Simulation summary

Task: estimate the DFT-HSE06 result for Pt migration by the interstitial mechanism in MoS2 (P63/mmc) (bulk 2H, charge 0) (remark: r2SCAN's barrier changed by -0.10 eV from the smaller supercell to the larger, so it may not be converged in the cell's size).
Answer: migration barrier in the (0 0 1) plane 1.06 eV

Task: estimate the DFT-r2SCAN result for B6CaO18Sr6Zr (R-3, no. 148).
Answer: atomic volume 12.8 Å³/atom

Task: estimate the DFT-r2SCAN result for Al12FMg16 (Cm, no. 8).
Answer: Vzz(F) 4.89 ×10²¹ V/m² and fluorine electric field gradient (EFG) asymmetry parameter 0.53

Task: estimate the r²SCAN+U shifted to the HSE06 gap result for NiO3Ti (P1, no. 1).
Answer: RI (λ = 589 nm, close to the ac-plane normal) 2.28, principal refractive index at 589 nm (39° from a) 2.37 and refractive index n for 589 nm light polarised at 39° to the c axis 2.39

Task: estimate the r²SCAN+rVV10 with HSE06 band edges result for the P_i defect in AlIn7P8 (F-43m, no. 216).
Answer: ZPL (h⁺ capture at q = -1) 1.33 eV, dFC (hole capture, initial charge state -1) 0.28 eV, avg. phonon energy (h⁺ capture at q = -1) 34 meV, Huang–Rhys factor S (lower bound, hole capture, q = -1) 8.2, ΔEb (classical, nonradiative hole capture, q = -1) 1.00 eV and emission peak energy for radiative hole capture in charge state -1 1.05 eV

Task: estimate the vdW-DF-cx result for AlPt3 (Pm-3m, no. 221).
Answer: lowest q = 0 optical phonon frequency ν_opt (minus sign if imaginary) 101.8 cm⁻¹

Q: What does r²SCAN+rVV10 give for NpRb2ScSe4 (P2/m, no. 10)?
A: The electron effective mass m* is 0.67 m_e.

Q: What does PET-OMat-S (machine-learned potential) give for Al3HfSc (C2, no. 5)?
A: The atomic volume is 18.8 Å³/atom.

Task: estimate the r²SCAN+rVV10 with HSE06 band edges result for the InTaO4(010)–Pb(001) interface.
Answer: Schottky barrier Φn 2.01 eV

Q: What does DFT-r2SCAN give for the (112) surface plane of In5LaZn (P4/mmm, no. 123) (terminated by 2 In over LaZnIn)?
A: The vacuum work function is 3.83 eV.

Task: estimate the PBEsol+U result for CuMoO4-III (P-1, no. 2).
Answer: wavenumber of the highest-lying longitudinal polar phonon 924 cm⁻¹

Task: estimate the DFT-HSE06 result for Cu2C3N6H6Br2 (P21/m, no. 11).
Answer: calculated Eg (direct) 4.07 eV

Task: estimate the r²SCAN on a learned potential's paths result for La hopping between interstitial positions in Ag2La3Sn (Cmmm, no. 65) (path: the easiest that leads in all three directions).
Answer: Em (3D) 0.89 eV

Q: What does DFT-PBEsol give for a (001) slab of Co4Ge6Sr (roughly 8 angstroms thick, using the ordered phase's crystallographic axes)?
A: The unit-cell parameter a is 6.275 Å, the mean NN distance is 2.379 Å and the out-of-plane distance between the outermost atoms is 7.998 Å.

Q: What does DFT-r2SCAN give for AsC2Sc4Sn (P-6m2, no. 187)?
A: The unscreened intraband plasma energy is 4.88 eV, the unscreened plasma energy (minimum over polarisation directions) is 0.24 eV, the energy of the lowest-lying plasmon is 14.51 eV, the solar absorptance αs (opaque) is 47 % and the hyperbolic window width is 0.70 eV.

Task: estimate the DFT-r2SCAN result for In2Mg3Sn6 (P-1, no. 2).
Answer: Vzz(In) -4.19 ×10²¹ V/m², indium electric field gradient (EFG) asymmetry parameter 0.79, In quadrupolar coupling magnitude 78.2 MHz and highest-frequency In NQR line 12.3 MHz

Q: What does r²SCAN with HSE06 band edges give for the N_O defect in FMoO4Tm (C2/m, no. 12) (8j site at (0.21, 0.31, 0.16))?
A: The ZPL of the conduction-band-to-defect transition (initial charge state 0) is 2.73 eV, the relaxation energy E_rel (electron capture, initial charge 0) is 1.07 eV, the mean energy of the phonons coupled to electron capture by a center of charge 0 is 71 meV, the classical CC-diagram barrier to nonradiative electron trapping by a defect of charge 0 is 0.64 eV, the peak emission energy Eem for electron capture at charge 0 (if radiative) is 1.66 eV and the luminescence band width at room temperature for capture of an electron by the defect with charge 0 is 0.69 eV.

Q: What does r²SCAN+U+rVV10 give for CuAu2F8 (P-1)?
A: The atomic volume is 13.2 Å³/atom.

Q: What does DFT-r2SCAN give for FeMoTi2 (Pmma, no. 51)?
A: The Ti 3d contribution to N(EF) in states per eV per Ti atom is 0.71, the Mo 4d contribution to N(EF) in states per eV per Mo atom is 1.11 and the Fe 3d contribution to N(EF) in states per eV per Fe atom is 0.81.

Q: What does r²SCAN+U give for MgNiO6Ti2 (R3, no. 146)?
A: The rigidity modulus is 93.9 GPa, the E is 242 GPa, the Poisson ratio is 0.29, the ρ is 4.48 g/cc, the bulk modulus (K) is 188 GPa and the universal anisotropy index A^U is 0.13.

Q: What does r²SCAN+rVV10 give for GeAsSe(001) (Pnna) on SiC(100) (F-43m)?
A: The shortest nearest-neighbour distance across the interface is 1.83 Å.

Q: What does optPBE-vdW give for MgO (uniaxially strained by -2% along [001])?
A: The atomic volume is 9.5 Å³/atom.
When unstrained MgO (Fm-3m) is measured, the volume is 9.35 Å³/atom (300 K, diffraction).

Q: What does DFT-r2SCAN give for the (201) surface plane of AlNi4Zr5 (P4/m, no. 83) (terminated by 2 Ni over Zr)?
A: The surface energy γ is 1.84 J m⁻².

Task: estimate the r²SCAN with HSE06 band edges result for the C_i defect in 8H-CSi (Δμ at the growth limit of lowest defect ΔHf).
Answer: charge-state +2 formation energy (EF at the VB maximum) 3.64 eV, charge-state +1 formation energy (EF at the VB maximum) 4.71 eV, charge-state -1 formation energy (EF at the VB maximum) 9.09 eV and charge-state -2 formation energy (EF at the VB maximum) 12.17 eV

Q: What does DFT-r2SCAN give for CoIn3 (P42/mnm, no. 136) (remark: doubtful: the average over energy may be far from the value at the Fermi level itself, and can even change the other way)?
A: The density of states N(E) averaged over approximately EF ± 0.4 eV is 0.412 states/eV per atom.

Task: estimate the DFT-r2SCAN result for Pb8Zn(BO3)6 (R-3).
Answer: u_rms of Pb along c at 298 K 0.124 Å, Pb RMS displacement ⊥ c at 298 K 0.122 Å, u_rms of Zn along c at 298 K 0.108 Å, Zn RMS displacement ⊥ c at 298 K 0.104 Å, u_rms of B along c at 298 K 0.114 Å and B RMS displacement ⊥ c at 298 K 0.111 Å

Q: What does r²SCAN+rVV10 give for Tl3CeAc2Te6 (C2/m)?
A: The E_hull is 20 meV per atom, the cohesive energy (E_coh) is 4.14 eV/atom, the ρ is 7.05 g/cc and the E_form (SOC) is -1.258 eV/atom.

Q: What does r²SCAN+U give for MnSeO4 (Cmcm) (at 300 K)?
A: The lattice component of thermal conductivity (κl) is 4.5 W/mK, the monoisotopic lattice thermal conductivity is 4.5 W/mK, the lattice thermal conductivity at a grain size of 100 nm is 3.4 W/mK, the lattice heat diffusivity is 1.9 mm²/s, the isochoric heat capacity per unit volume is 2.34 MJ/(m³ K) and the anharmonic phonon line width in % of frequency (heat-capacity-weighted average) is 2.6.

Task: estimate the r²SCAN+SOC result for Ir2LaZn2 (I4/mmm, no. 139).
Answer: atomic volume 18.5 Å³/atom

Q: What does DFT-HSE06 give for Vac_Ga-Ca_Ga in monoclinic Ga2O3 (remark: Ca_Ga–v_Ga(-4) may not be converged; Ca_Ga–v_Ga can rearrange into a lower defect; shallow levels aren't counted)?
A: The lowest stable charge state q_min is -4 e.

Task: estimate the HSE06 with spin–orbit coupling result for n-type carriers in AlGa3N4 (Pm, no. 6).
Answer: thermopower at 600 K for a doping level of 1e+18 cm⁻³ -398 uV/K, thermopower at 600 K for a doping level of 1e+19 cm⁻³ -208 uV/K and thermopower at 600 K for a doping level of 1e+20 cm⁻³ -68 uV/K

Task: estimate the DFT-r2SCAN result for B2Cr (P63/mmc, no. 194).
Answer: percentage lattice strain Δa/a at 1% volume dilatation 0.34 and percentage lattice strain Δc/c at 1% volume dilatation 0.32